The first ionization potential of beryllium is 9.32 eV. What is the first ionization potential of sodium? It is 5.14 eV.